| crystal | space group | functional | remark | result | experiment |
|---|---|---|---|---|---|
| Sr4Co3IrO12 | P1 | r²SCAN+U | - | maximum local moment m_max 2.81 μB; magnetization 0.00 T; magnetic energy difference ΔE = E_other − EFM (lowest-energy other order) -17 meV per magnetic atom | - |
| Mn1 Os1 Si2 | Fm-3m | r2SCAN | - | maximum local moment m_max 0.60 μB; magnetization 0.15 T; absolute spin polarisation at the Fermi level 45 %; magnetic energy difference ΔE = E_other − EFM (lowest-energy other order) 8 meV per magnetic atom | - |
| Mn2Cr2Te5 | R-3m | r²SCAN+rVV10 | the magnetic order is undecided | maximum local moment m_max 4.35 μB; magnetization 0.00 T; absolute spin polarisation at the Fermi level 0.0 %; magnetic energy difference ΔE = E_other − EFM (lowest-energy other order) -8 meV per magnetic atom | - |
| Fe9Ge3O16 | R3m | r2SCAN | the magnetic order is undecided | maximum local moment m_max 3.52 μB; magnetization 1.12 T; absolute spin polarisation at the Fermi level 100 %; magnetic energy difference ΔE = E_other − EFM (lowest-energy other order) -71.8 meV per magnetic atom | - |
| RbTiCl4 | Cmcm | r²SCAN+rVV10 | - | maximum local moment m_max 0.80 μB; magnetization 0.00 T; magnetic energy difference ΔE = E_other − EFM (lowest-energy other order) -25 meV per magnetic atom | - |
| molybdenum(III) oxide | Immm | r²SCAN+U | - | maximum local moment m_max 1.71 μB; magnetization 0.00 T; magnetic energy difference ΔE = E_other − EFM (lowest-energy other order) -1379.4 meV per magnetic atom | - |
| I6 Mn1 Nb1 | P312 | r²SCAN+U+rVV10 | - | maximum local moment m_max 4.60 μB; magnetization 0.24 T; magnetic energy difference ΔE = E_other − EFM (lowest-energy other order) 5 meV per magnetic atom | - |
| Cl11 Cs7 Fe2 | C2/m | r²SCAN+U+rVV10 | - | maximum local moment m_max 3.60 μB; magnetization 0.00 T; magnetic energy difference ΔE = E_other − EFM (lowest-energy other order) -1 meV per magnetic atom | - |
| Cr1 I3 Rb1 | P21/c | r²SCAN+rVV10 | - | maximum local moment m_max 3.69 μB; magnetization 0.00 T; magnetic energy difference ΔE = E_other − EFM (lowest-energy other order) -2 meV per magnetic atom | - |
| Co3 La1 | P63/mmc | r2SCAN | - | maximum local moment m_max 1.89 μB; magnetization 0.00 T; absolute spin polarisation at the Fermi level 0.0 %; magnetic energy difference ΔE = E_other − EFM (lowest-energy other order) -17 meV per magnetic atom | - |
| Ir2 Mn1 Zr1 | Pmmm | r2SCAN | - | maximum local moment m_max 3.99 μB; magnetization 0.00 T; absolute spin polarisation at the Fermi level 0.0 %; magnetic energy difference ΔE = E_other − EFM (lowest-energy other order) -45 meV per magnetic atom | - |
| Al1 La4 Li1 Si4 | P4/m | r²SCAN+rVV10 | - | maximum local moment m_max 0.08 μB; magnetization 0.05 T; absolute spin polarisation at the Fermi level 1 %; magnetic energy difference ΔE = E_other − EFM (lowest-energy other order) 25 meV per magnetic atom | - |
| Ce1 Fe4 Pd11 | C2/m | r2SCAN | the magnetic order is undecided | maximum local moment m_max 3.58 μB; magnetization 0.78 T; absolute spin polarisation at the Fermi level 52 %; magnetic energy difference ΔE = E_other − EFM (lowest-energy other order) 0.0 meV per magnetic atom | - |
| Mn3As2 | P21/m | r²SCAN+rVV10 | - | maximum local moment m_max 4.00 μB; magnetization 0.00 T; magnetic energy difference ΔE = E_other − EFM (lowest-energy other order) -398 meV per magnetic atom | Mn3As2 (C2/m): ordered moment 4.48 μB (for Mn, give or take 0.13, the largest of four Mn sites, at 3 K, by neutron diffraction, on a powder), net moment 0.198 μB/atom (in a field of 10 kOe, at a low temperature, by magnetometry, on a powder) |
| chromium nitride | P-6m2 | r2SCAN | - | maximum local moment m_max 1.79 μB; magnetization 0.00 T; absolute spin polarisation at the Fermi level 0.0 %; magnetic energy difference ΔE = E_other − EFM (lowest-energy other order) -78 meV per magnetic atom | CrN (phase not stated): ordered moment 2.36 μB (for Cr, 4.2 K, low-temperature distorted phase, neutron diffraction) |
| Co1 Cs1 Ta1 Te4 | I-4 | r2SCAN | - | maximum local moment m_max 2.25 μB; magnetization 0.00 T; magnetic energy difference ΔE = E_other − EFM (lowest-energy other order) -23 meV per magnetic atom | - |
| Ba1 Fe1 I1 O1 S1 | C2/m | r2SCAN | - | maximum local moment m_max 3.24 μB; magnetization 0.00 T; magnetic energy difference ΔE = E_other − EFM (lowest-energy other order) -497 meV per magnetic atom | - |
| Co3 Fe1 Y2 | R-3m | r2SCAN | - | maximum local moment m_max 2.67 μB; magnetization 0.62 T; absolute spin polarisation at the Fermi level 55 %; magnetic energy difference ΔE = E_other − EFM (lowest-energy other order) 105 meV per magnetic atom | - |
| CdFe2S4 | I-4 | r2SCAN | - | maximum local moment m_max 3.41 μB; magnetization 0.00 T; magnetic energy difference ΔE = E_other − EFM (lowest-energy other order) -511.2 meV per magnetic atom | - |
| tolbachite (CuCl2) | C2/m | r²SCAN+rVV10 | - | maximum local moment m_max 0.57 μB; magnetization 0.00 T; magnetic energy difference ΔE = E_other − EFM (lowest-energy other order) -11 meV per magnetic atom | ordered moment 0.5 μB (monoclinic layered, for Cu, 2 K, neutron powder diffraction) |
| Al1 Cr4 Ga1 Lu2 | R-3m | r²SCAN+rVV10 | - | maximum local moment m_max 3.69 μB; magnetization 0.00 T; magnetic energy difference ΔE = E_other − EFM (lowest-energy other order) -633 meV per magnetic atom | - |
| Co1 Ge2 Mn2 | Pmma | r2SCAN | - | maximum local moment m_max 3.57 μB; magnetization 1.25 T; absolute spin polarisation at the Fermi level 13 %; magnetic energy difference ΔE = E_other − EFM (lowest-energy other order) 40 meV per magnetic atom | - |
| Fe2 I1 La2 | P63/mmc | PBE | - | maximum local moment m_max 1.26 μB; magnetization 0.18 T; absolute spin polarisation at the Fermi level 1 %; magnetic energy difference ΔE = E_other − EFM (lowest-energy other order) 2 meV per magnetic atom | - |
| Ca3 Ir2 O12 Ti2 | P1 | r²SCAN+rVV10 | - | maximum local moment m_max 0.79 μB; magnetization 0.21 T; absolute spin polarisation at the Fermi level 100 %; magnetic energy difference ΔE = E_other − EFM (lowest-energy other order) 27 meV per magnetic atom | - |
| Cu6 Fe1 O8 | Fm-3m | r2SCAN | - | maximum local moment m_max 3.98 μB; magnetization 0.25 T; absolute spin polarisation at the Fermi level 15 %; magnetic energy difference ΔE = E_other − EFM (lowest-energy other order) 34 meV per magnetic atom | - |
| Mn2 P2 Th1 | I4/mmm | r2SCAN | - | maximum local moment m_max 3.07 μB; magnetization 0.00 T; absolute spin polarisation at the Fermi level 0.0 %; magnetic energy difference ΔE = E_other − EFM (lowest-energy other order) -79 meV per magnetic atom | - |
| dicalcium ferrite | Pmn21 | r²SCAN+U | - | maximum local moment m_max 3.73 μB; magnetization 0.00 T; magnetic energy difference ΔE = E_other − EFM (lowest-energy other order) -265 meV per magnetic atom | Ca2Fe2O5 (Pnma): ordered moment 4.5 μB (for Fe, 4.2 K) |
| cobalt metagermanate | C2/c | r²SCAN+U | - | maximum local moment m_max 2.62 μB; magnetization 0.00 T; magnetic energy difference ΔE = E_other − EFM (lowest-energy other order) -4 meV per magnetic atom | ordered moment 4.39 μB (single crystal, for Co, 3 K, single-crystal neutron diffraction) |
| Ca5 Sr4 | P-3m1 | r²SCAN+rVV10 | - | maximum local moment m_max 0.08 μB; magnetization 0.03 T; absolute spin polarisation at the Fermi level 23 % | - |
| Ba2 Mn1 O3 | P-1 | r²SCAN+U | - | maximum local moment m_max 3.84 μB; magnetization 0.00 T; magnetic energy difference ΔE = E_other − EFM (lowest-energy other order) -88 meV per magnetic atom | - |
| Ac2 Cu2 O5 | Pmmm | HSE06 | - | maximum local moment m_max 0.69 μB; magnetization 0.00 T | - |
| NaV3Se4 | C2/m | r²SCAN+rVV10 | - | maximum local moment m_max 2.21 μB; magnetization 0.00 T; absolute spin polarisation at the Fermi level 0.0 %; magnetic energy difference ΔE = E_other − EFM (lowest-energy other order) -45 meV per magnetic atom | - |